At the PBEsol level, Bi1 In2 Ni1 Pd1 (space group P3m1) (+2.25% (101̄0) biaxial strain) shows a volume of 20.6 Å³/atom.
According to r2SCAN, C2 Fe2 Sr1 (space group I4/mmm) (remark: The state that began with all its spins parallel has moments of quite other sizes, and lies 55 meV per spin above this order in r2SCAN, which is far less than in the model. So its spins don't follow the model, and none of these values can be relied on) has a mean spins with what they induce (Fe) of 1.27 μB.
According to r2SCAN+SOC, Hf2ZnN (space group P63/mmc) (at 3 GPa) has a density of states within about 0.2 eV of the Fermi level of 0.372 states/eV per atom.
At the r2SCAN level, Lu2W3O12 (space group Pbcn) shows a mean Bader basin volume (Lu) of 12.1 Å³, a mean Bader basin volume (W) of 12.1 Å³ and a mean Bader basin volume (O) of 19.4 Å³.
According to r2SCAN, BiMgZnO4 (space group Imma) has a quadrupole coupling size (Mg) of 1.85 MHz, a highest NQR line (Mg) of 0.507 MHz, a field gradient Vzz (Zn) of -1.33 ×10²¹ V/m², a field gradient's asymmetry (Zn) of 0.17, a quadrupole coupling size (Zn) of 3.92 MHz and a highest NQR line (Zn) of 1.17 MHz.
According to r2SCAN, Cu4 O3 (space group I4₁/amd) (+1.5% [100] uniaxial strain, lateral dimensions fixed) has a density of states within about 0.4 eV of the Fermi level of 0.185 states/eV per atom, a spin polarisation near the Fermi level of -7.29 %, a largest spin moment on one atom of 0.625 μB, an energy relative to the unstrained cell of 1.614 meV/atom and a uniaxial stress, positive in tension of 2.850 GPa. In experiments on unstrained Cu4 O3 (I41/amd), the ordered moment is 0.46 μB (single crystal, for Cu, single-crystal neutron diffraction).
At the r2SCAN level, Sn13O10F6 (space group C2/c) shows a mean Bader basin volume (Sn) of 27.6 Å³, a mean Bader basin volume (O) of 13.3 Å³ and a mean Bader basin volume (F) of 17.2 Å³.
According to HSE06, a neutral indium-site vacancy in Al1 In1 Zn1 Zr1 (space group Pmmm) (relative to the pure elements, supercell of 32 atoms) (remark: doubtful: it includes the strain energy of another functional's geometry) has a formation energy of 1.50 eV.
According to r2SCAN+rVV10, Mo1 S1 Se3 W1 (space group P6̄m2) (at T = 300 K) has a lattice thermal conductivity of 46 W/(m K), an isotopically pure lattice thermal conductivity of 53 W/(m K), a lattice thermal conductivity in 100 nm grains of 17 W/(m K), a lattice thermal diffusivity of 25 mm²/s, an isochoric heat capacity of 1.87 MJ/(m³ K) and a heat capacity weighted anharmonic linewidth percent of frequency of 0.24.
At the r2SCAN with HSE06 band edges level, a chromium-for-germanium substitution in calcium metagermanate garnet (on the 4a site, fractional coordinates 0, 0.25, 0.12) (remark: further charges may be stable) shows a unpaired electrons (charge +2) of 0.00, a unpaired electrons (charge +1) of 1 and a unpaired electrons (charge 0) of 2.
At the r2SCAN level, Ga1 Na3 S3 (space group P2₁/c) (at T = 300 K) shows a frequency below which heat is carried (50%) of 35 cm-1 and a frequency below which heat is carried (90%) of 157 cm-1.
According to r2SCAN, the (530) surface of Na2AuBi (space group Cmcm) (remark: may be polar) has a surface energy of 0.44 J/m2.
According to r2SCAN with HSE06 band edges, a sulfur interstitial in O1 S1 Zn2 (space group I4̄2d) (under the most favorable growth conditions for the defect) has a formation energy with Fermi level at valence band top (charge +4) of 2.02 eV, a formation energy with Fermi level at valence band top (charge +3) of 1.99 eV, a formation energy with Fermi level at valence band top (charge +2) of 1.44 eV, a formation energy with Fermi level at valence band top (charge +1) of 2.08 eV and a formation energy with Fermi level at valence band top (charge 0) of 2.79 eV.
At the Boltzmann equation in the hybrid HSE06 level, Al9 Sb5 Te6 (space group Pmm2) (temperature: 300) shows a mean lattice thermal conductivity at 300 K by the Boltzmann equation in HSE06 of 5.07 W/(m K), a lattice thermal conductivity in its worst direction at 300 K by the Boltzmann equation in HSE06 of 2.25 W/(m K), a ratio of the best direction's lattice thermal conductivity to the worst's at 300 K by the Boltzmann equation in HSE06 of 4.12, a mean width of the phonons, as a share of their frequency, at 300 K by the Boltzmann equation in HSE06 of 0.62 % and a share of the lattice thermal conductivity that is tunnelling between modes at 300 K by the Boltzmann equation in HSE06 of 1.61 %.
At the a learned potential level, melt-quenched amorphous Si₂₅.₅La₄.₉Al₄.₅O₆₅.₁ shows a density of 2.874 g/cm³, a number density of 67.617 atoms/nm³ and a mean coordination of the cations of 4.388.
According to r2SCAN, As2 Sc6 Si1 Te3 (space group C2/m) has an elastic constant (C11) of 164 GPa, an elastic constant (C12) of 30.0 GPa, an elastic constant (C13) of 35.4 GPa, an elastic constant (C22) of 142 GPa, an elastic constant (C23) of 59.2 GPa and an elastic constant (C33) of 136 GPa.
According to r2SCAN, Cu2 F6 Rh1 (space group Pnnm) has a rms displacement at 298 K (Cu, a) of 0.124 Å, a rms displacement at 298 K (Cu, b) of 0.105 Å, a rms displacement at 298 K (Cu, c) of 0.091 Å, a rms displacement at 298 K (Rh, a) of 0.103 Å, a rms displacement at 298 K (Rh, b) of 0.084 Å and a rms displacement at 298 K (Rh, c) of 0.081 Å.
At the r2SCAN level, Cs1 Cu1 Se2 (space group Pmmm) shows a density of 4.63 g/cm³, an energy above competing phases of 55 meV/atom, a cohesive energy of 3.09 eV/atom and a states at Fermi level of 0.23 per eV per atom.
According to RPBE, the B2 Ir3 Y1(112̄1) surface (space group P6/mmm) (slab: large) has an adsorption energy of C by RPBE of 1.76 eV, an adsorption energy of O by RPBE of -1.09 eV and an adsorption energy of C less that of O by RPBE of 2.852 eV.
At the r2SCAN level, B4 Cr2 Ta1 (space group Immm) shows a calculated band gap with spin-orbit coupling of 0.00 eV.
According to r2SCAN+rVV10, F1 Ir1 Se2 (space group R3m) (at T = 600 K) has a lattice thermal conductivity (a) of 5.7 W/(m K) and a lattice thermal conductivity (b) of 5.7 W/(m K).
At the r2SCAN+U level, K2Li2PuO4 (space group C2/m) shows a magnetic moment of 0.00 μB/atom.
According to r2SCAN+rVV10, Fm-3m Xe(110) on R-3m RbLaSe2(10-14), fit 2 has a work of separation of 0.129 J/m², a shortest distance across of 3.65 Å and an interface dipole of -0.204 eV.
According to r2SCAN with HSE06's shift, amorphous Si61Al24Ca15 oxynitride with 16% N (remark: a learned potential made the glass) has a calculated Tauc gap of 5.727 eV and a refractive index at 633 nm of 1.624.
According to r2SCAN, Si1 Sn3 Zr2 (space group Pmma) has a shear modulus of 56 GPa and a Young's modulus of 141 GPa.
At the r2SCAN level, Hf1 Mg1 O4 Zn1 (space group Imma) (at T = 300 K) shows a cubic forces at classical thermal displacements percent of harmonic of 17, a four phonon percent of heat carrying phonons scattering of 4 and a tunnelling percent of conductivity of 3.
At the r2SCAN level, the (110) surface of FeCo4Ni4 (space group I4/mmm) shows a surface energy of 2.47 J/m2.
According to HSE06, Cd2Be4S3Se3 (space group P3m1) has a lowest optical phonon at the zone centre (negative if imaginary) of 35.48 cm⁻¹.
According to r2SCAN, Eu1 Ni5 P3 (space group Cmcm) has a nearest neighbours (Ni–P) of 2.15 Å and a nearest neighbours (Eu–P) of 3.03 Å.
At the r2SCAN level, Ga1 In1 O6 W1 (space group P3̄1c) (remark: without LO-TO splitting) shows a highest zone-center phonon of 816 cm-1.
At the r2SCAN level, chalcopyrite GaAlAs₂ shows a largest Pockels coefficient of 1.89 pm/V, a largest n3r of 56.8 pm/V and a largest n3r over the permittivity along the field of 4.87 pm/V.
At the r2SCAN level, the Ga1 Pd1 Y1(001) surface (space group Pnma) (outermost layer Y, subsurface Pd) shows a tensile surface stress averaged over directions of 1.6 N/m.